## GeS2 (I-42d, Z = 4, diffraction)
Measured results
unit-cell volume: 275 Å³

## CoNi2S4 (Fd-3m, 56 atoms per cell, X-ray and neutron powder diffraction)
Measured results
unit-cell volume: 837 Å³

## KH9O5 (P21/c, 60 atoms per cell, diffraction)
Measured results
unit-cell volume: 560 Å³

## C5H10I4S2 (P-1, Z = 2, 150 K, diffraction)
Measured results
unit-cell volume: 688 Å³

## CuInS2 (I-42d, Z = 4, single crystal, powder X-ray diffraction)
Measured results
unit-cell volume: 339 Å³

## Fe3C (Pnma, Z = 4, 300 K, diffraction)
Measured results
unit-cell volume: 155 Å³

## Li2CdSnS4 (Pmn21, 16 atoms per cell, single crystal, 295 K, single-crystal X-ray diffraction)
Measured results
unit-cell volume: 360 Å³

## Na2BaMn(PO4)2 (trigonal, triangular Mn layers, P-3m1, Z = 1, single crystal X-ray diffraction)
Measured results
unit-cell volume: 178 Å³

## C7H9ClN4O2 (P-1, Z = 2, 120 K, diffraction)
Measured results
unit-cell volume: 454 Å³

## ScNiBi (F-43m, Z = 4, powder XRD)
Measured results
unit-cell volume: 236 Å³

## CeVGe3 (P63/mmc, Z = 2, powder X-ray diffraction)
Measured results
unit-cell volume: 190 Å³

## ReSi (P213, Z = 4)
Measured results
unit-cell volume: 109 Å³